Experimental results

compound & method & cell volume V [Å³] \\
\hline
CaAs (P-62m, 12 atoms per cell, diffraction) & experiment & 316.6 \\
InAg3 (Pm-3m, Z = 1, diffraction) & experiment & 71.16 \\
Zr3P (Ti3P type, P42/n, 32 atoms per cell) & experiment & 624.6 \\
Ho7Co6Sn23 (Ho7Co6Sn23 type, P-3m1, Z = 1) & experiment & 786.6 \\
Ag4GeO4 (P-1, 36 atoms per cell, diffraction) & experiment & 522.7 \\
C5H11PN2F4 (P-1, Z = 2, 173 K, diffraction) & experiment & 410.6 \\
K3TaF8 (P63mc, 24 atoms per cell, 298 K, diffraction) & experiment & 372.8 \\
DyMn2 (MgCu2 type, Fd-3m, 24 atoms per cell, X-ray diffraction) & experiment & 434.3 \\
AgC2O2N6H3 (P21/c, 56 atoms per cell, 100 K, diffraction) & experiment & 565.5 \\
BaGa2Si2O8 (C2/c, Z = 8, diffraction) & experiment & 1525 \\
AlSb (zinc blende, F-43m, 8 atoms per cell) & experiment & 230.9 \\
LiNiPO4 (Pnma, Z = 4, powder X-ray diffraction) & experiment & 275 \\
VN (fcc, Fm-3m, 8 atoms per cell, 1773 K) & experiment & 73.6 \\
CuS2 (pyrite, Pa-3, 12 atoms per cell, synthesized under high pressure) & experiment & 194.1 \\
CaClF (P4/nmm, Z = 2) & experiment & 103.4 \\
CdSiP2 (chalcopyrite, I-42d, Z = 4) & experiment & 336.5 \\